Simulation summary

crystal	space group	case	method	remark	result	measured
monoclinic Br7Rb3V	Cm	-	HSE06	-	calculated E_gap 1.53 eV	-
monoclinic SbSe6Zr2	C2/m	-	r2SCAN+rVV10	-	400–700 nm absorption cross section per volume of a sphere in water in the small-particle limit 11 μm²/μm³; 700–1350 nm absorption cross section per volume of a sphere in water in the small-particle limit 4.0 μm²/μm³	-
monoclinic BiRb2Se4Y	P2/m	at T = 600 K	r2SCAN+rVV10	-	median MFP of heat-carrying phonons 8.3 nm; median group velocity of heat-carrying phonons 1.7 km/s; κ-weighted median phonon relaxation time 4.5 ps	-
orthorhombic MoP2V	Imm2	-	LDA (VWN)	-	calculated E_gap 0.00 eV	-
tetragonal Sb4TeY5	I4/mmm	-	r2SCAN+rVV10	-	n(Te 5s) per atom summed over filled states 1.6; occupied Te 5s band centre relative to E_F -12.71 eV; n(Te 5p) per atom summed over filled states 4.5; occupied Te 5p band centre relative to E_F -4.40 eV	-
amorphous ZnO/Ga2O3-doped SnO2 (9.6 mol% ZnO and 7 mol% Ga2O3)	-	-	r2SCAN+rVV10	a learned potential made the glass	isochoric specific heat capacity from harmonic phonons at 100 K 0.162 kJ/(kg K); isochoric specific heat capacity from harmonic phonons at 150 K 0.243 kJ/(kg K); isochoric specific heat capacity from harmonic phonons at 200 K 0.307 kJ/(kg K); isochoric specific heat capacity from harmonic phonons at 250 K 0.355 kJ/(kg K); isochoric specific heat capacity from harmonic phonons at room temperature 0.390 kJ/(kg K); isochoric specific heat capacity from harmonic phonons at 400 K 0.435 kJ/(kg K)	-
Hf2MnSi2	P4/mbm	-	r2SCAN	-	absorptive part of the interband relative permittivity at 0.5 eV 38; absorptive part of the interband relative permittivity at 0.75 eV 33; absorptive part of the interband relative permittivity at 1 eV 29; absorptive part of the interband relative permittivity at 1.25 eV 31; absorptive part of the interband relative permittivity at 1.5 eV 25; absorptive part of the interband relative permittivity at 2 eV 19	-
9R-barium metasilicate	-	-4.5% strain along [1-100], no Poisson relaxation	PBEsol	-	static dielectric constant κ 15.2	unstrained BaSiO3 (P212121): static permittivity 11.1 (polycrystal, 92.4% dense, Hakki-Coleman resonator)
monoclinic CuP16Ti27	Cm	-	r2SCAN	-	nearest-neighbour Cu–P distance 2.30 Å; nearest-neighbour Ti–P distance 2.39 Å	-
MnGaSn	I4mm	+0.5% biaxial strain in the (001) plane	PBEsol+DMFT	-	largest persistent d-electron local moment in the paramagnet 3.120 Bohr magnetons; largest unscreened (instantaneous) d-shell local moment 3.361 Bohr magnetons	-
VNi6Ir2	C2/m	-	r2SCAN	-	D(E_F) with spin-orbit interaction 0.89 per eV per atom; cohesive energy E_c including the spin-orbit interaction 5.12 eV atom⁻¹	-
hexagonal Nb2S6W	P-6m2	-	PBEsol+DMFT	-	largest persistent d-electron local moment in the paramagnet 0.222 Bohr magnetons; largest unscreened (instantaneous) d-shell local moment 1.688 Bohr magnetons; quasiparticle mass enhancement 1.134	-
monoclinic Fe2Ir2Ni5	C2/m	-	r2SCAN	-	average QTAIM charge of Fe 0.56 e; average QTAIM charge of Ni 0.00 e; average QTAIM charge of Ir -0.55 e	-
AgScSnSe3	Pnma	-	HSE06	-	calculated E_gap 1.34 eV	-
orthorhombic CN4Sr4	Pnma	-	r2SCAN	-	calculated E_gap 1.53 eV	-
trigonal InMgSc	P3m1	-	r2SCAN	-	400–700 nm absorption cross section per volume of a sphere in water in the small-particle limit 15 μm²/μm³; 700–1350 nm absorption cross section per volume of a sphere in water in the small-particle limit 5.2 μm²/μm³	-